The element Rn has an ionization energy of 10.75 eV.

What is the ionization energy of Ge? It is 7.90 eV.

Eu's ionization energy is 5.67 eV.

Co has an ionization energy of 7.88 eV.